crystal & space group & case & method & average volume per atom [Å3/atom] & experiment \\
\hline
PtCu4 & I4/m & - & PBEsol & 12.2 & - \\
Li$_3$Mn$_5$Ni$_5$Ge$_5$ & #5 & - & r2SCAN & 13.0 & - \\
Ti2Ru3PtAl2 & I-4m2 & - & PET-MAD-S 1.6 (machine-learned potential) & 14.0 & - \\
GaCdBi$_2$ & #225 & - & LAK & 29.9 & - \\
CaLaGaP & #63 & - & SCAN & 26.9 & - \\
Y$_4$Pt$_9$Al$_{24}$ & #2 & - & r2SCAN & 16.9 & - \\
Ge$_2$N$_2$O & #36 & - & PBEsol & 13.8 & volume = 13.68 Å³/atom (diffraction) \\
Ag$_7$Zr$_6$F$_{31}$ & #148 & +1% axial strain in the [11$\bar{2}$0] direction & HSE06 & 12.8 & unstrained Ag7Zr6F31 (R-3): volume = 12.61 Å³/atom (diffraction) \\
MnV$_5$B$_8$ & #5 & under biaxial strain of -0.5% in the (100) plane & PBEsol & 8.1 & - \\
Fe$_5$Ge$_2$ & #12 & - & r2SCAN & 12.5 & - \\
Al$_8$BiAs$_7$ & #216 & - & r²SCAN+rVV10 & 23.7 & - \\
Cs2LiMn(CN)6 & Fm-3m & - & r2SCAN & 18.7 & volume = 18.96 Å³/atom (diffraction) \\
CuInPd & #11 & - & PBEsol & 15.3 & - \\
Sc$_2$TiAl & #139 & - & r2SCAN & 20.1 & - \\
lithiomarsturite (LiCa$_2$Mn$_2$Si$_5$O$_{14}$(OH)) & - & - & r²SCAN+U & 11.4 & volume = 11.24 Å³/atom (293 K, diffraction) \\
La$_9$In$_3$O$_2$ & #164 & - & r2SCAN & 28.8 & - \\
YNaO$_2$ & #194 & - & r2SCAN & 17.0 & YNaO2 (C2/c): volume = 13.62 Å³/atom (diffraction) \\
Ba3Ru2P4 & C2/c & - & r2SCAN & 26.0 & - \\
Sr$_2$SbTaO$_6$ & #148 & under 6 GPa pressure & r2SCAN & 13.8 & - \\
LaMo$_6$Se$_4$S$_4$ & #1 & - & r2SCAN & 20.1 & - \\
HgAuBr$_4$ & #15 & - & r²SCAN+rVV10 & 29.8 & - \\
Na$_6$SbF$_{12}$ & #148 & - & r2SCAN & 14.3 & - \\
PdCuAuAl & #216 & - & r2SCAN & 14.3 & - \\
Ti$_2$AgB$_2$ & #65 & - & r2SCAN & 11.9 & - \\
stannite Cu$_2$HgGeS$_4$ & #121 & -0.75% axial strain in the [110] direction & MACE-MPA-0 (machine-learned potential) & 20.5 & unstrained Cu2HgGeS4 (I-42m): volume = 19.84 Å³/atom (diffraction) \\
TaTi2N3 & P63mc & - & r2SCAN & 12.4 & - \\
LuNbGe4 & Amm2 & - & r²SCAN+SOC & 18.1 & - \\
6H-RbZnF$_3$ & - & - & r2SCAN & 14.4 & volume = 14.50 Å³/atom (diffraction) \\
wurtzite HgSe & P63mc & - & PET-OMAD-S (machine-learned potential) & 28.8 & HgSe (F-43m): volume = 28.15 Å³/atom (diffraction) \\
WMn$_2$B$_4$ & #71 & - & r2SCAN & 8.5 & - \\
ordered WSe$_{1.25}$Te$_{0.75}$ & #8 & - & r²SCAN+D3(BJ) & 22.5 & - \\
Ta$_4$ReWMnCr & #25 & - & PET-OMat-S (machine-learned potential) & 15.8 & - \\